Calculated properties

When δ-Al3Ni2 (+3% uniaxial strain along [0001]) is calculated with DFT-PBEsol, the mean atomic volume is 13.7 Å³/atom.
When SrAlSiH (space group P3m1) is calculated with DFT-r2SCAN, the mean atomic volume is 19.1 Å³/atom.
When NaZnSb (space group P4/nmm) (at 3 GPa) is calculated with DFT-PBEsol, the mean atomic volume is 22.1 Å³/atom. Experimentally, NaZnSb (P4/nmm) at ambient pressure has a volume of 24.61 Å³/atom (diffraction).
When WRu2Al (space group Fm-3m) is calculated with PET-OMAD-S (machine-learned potential), the mean atomic volume is 14.0 Å³/atom.
We ran DFT-PBE on PrCo4B4 (space group P42/n) and found that its mean atomic volume is 10.6 Å³/atom.
We ran DFT-PBEsol on rutile VO2 (space group P42/mnm) and found that its mean atomic volume is 9.6 Å³/atom. In experiments on VO2 (P42/mnm), the volume is 9.77 Å³/atom (diffraction).
We ran PET-MAD-S 1.6 (machine-learned potential) on galena (PbS) (+2.4% biaxial strain in the (001) plane) and found that its mean atomic volume is 27.9 Å³/atom. As measured, unstrained PbS (Fm-3m) has a volume of 25.86 Å³/atom (120 K, diffraction).
When NbCo3B2 (space group P6/mmm) is calculated with DFT-PBE, the mean atomic volume is 9.9 Å³/atom.
We ran DFT-PBEsol on InN (space group P-6m2) (at 3 GPa) and found that its mean atomic volume is 12.8 Å³/atom. As measured, InN (P63mc) at ambient pressure has a volume of 15.39 Å³/atom (diffraction).
When InBP2 (space group R-3m) is calculated with DFT-PBE, the mean atomic volume is 16.2 Å³/atom.
We ran DFT-PBEsol on Ca2PI (space group R-3m) and found that its mean atomic volume is 28.6 Å³/atom. In the lab, it shows a volume of 29.75 Å³/atom (diffraction).
When AlO(OH)·H2O (space group P1) is calculated with r²SCAN+rVV10, the mean atomic volume is 7.1 Å³/atom. In the lab, AlH3O3 (P21/c) shows a volume of 7.64 Å³/atom (diffraction).
We ran DFT-r2SCAN on HfTiSi (space group P4/nmm) and found that its mean atomic volume is 17.2 Å³/atom.
When Sc3AlN4 (space group Imm2) is calculated with PET-OMAD-S (machine-learned potential), the mean atomic volume is 12.3 Å³/atom.
When La3AcO4F4 (space group R3m) is calculated with DFT-r2SCAN, the mean atomic volume is 16.4 Å³/atom.
We ran PET-MAD-S 1.6 (machine-learned potential) on Zr8SiCN6 (space group C2/m) and found that its mean atomic volume is 13.1 Å³/atom.
We ran EAM (force field) on AgCu2Al (space group P-3m1) and found that its mean atomic volume is 14.6 Å³/atom.
We ran DFT-PBEsol on Ta (space group Im-3m) and found that its mean atomic volume is 17.7 Å³/atom. In experiments on it, the volume is 18.01 Å³/atom (diffraction).
When TlBaSe2 (space group I-42m) is calculated with r²SCAN+rVV10, the mean atomic volume is 29.9 Å³/atom.
When BeB2 (space group Fmm2) is calculated with DFT-r2SCAN, the mean atomic volume is 7.6 Å³/atom.
We ran DFT-PBEsol on YAlN2 (space group P3m1) (at 6 GPa) and found that its mean atomic volume is 13.5 Å³/atom.
When wurtzite-stannite Cu2MnGeS4 is calculated with r²SCAN+rVV10, the mean atomic volume is 18.8 Å³/atom.
We ran DFT-r2SCAN on K2S2O5 (space group P2_1/m) and found that its mean atomic volume is 17.6 Å³/atom. Experiment gives it a volume of 17.50 Å³/atom (diffraction).
When CuAl2 (space group P-3m1) is calculated with PET-OMat-S (machine-learned potential), the mean atomic volume is 14.7 Å³/atom. Experimentally, CuAl2 (I4/mcm) has a volume of 14.96 Å³/atom (diffraction).
When NbN (space group I4_1md) is calculated with AM05, the mean atomic volume is 10.7 Å³/atom. In the lab, NbN (Fm-3m) shows a volume of 10.52 Å³/atom (diffraction).
When L12 Pt3Zn is calculated with DFT-PBE, the mean atomic volume is 15.2 Å³/atom. Experimentally, Pt3Zn (Pm-3m) has a volume of 14.75 Å³/atom (diffraction).
When LaRh6Si4 (space group P-6m2) is calculated with DFT-r2SCAN, the mean atomic volume is 14.8 Å³/atom.
When InLaNb2O7 (space group I-4m2) is calculated with DFT-r2SCAN, the mean atomic volume is 16.1 Å³/atom.
When LuReSi (space group Pnma) is calculated with DFT-r2SCAN, the mean atomic volume is 17.0 Å³/atom.
When TbH2 (space group Fm-3m) is calculated with DFT-PBE, the mean atomic volume is 12.0 Å³/atom. Experiment gives TbH2 (Fm-3m) a volume of 12.03 Å³/atom (diffraction).
We ran r²SCAN+rVV10 on Mn2SbF7 (space group Cm) and found that its mean atomic volume is 12.8 Å³/atom.
When Cs2AuAs (space group Cmcm) is calculated with r²SCAN+rVV10, the mean atomic volume is 35.4 Å³/atom.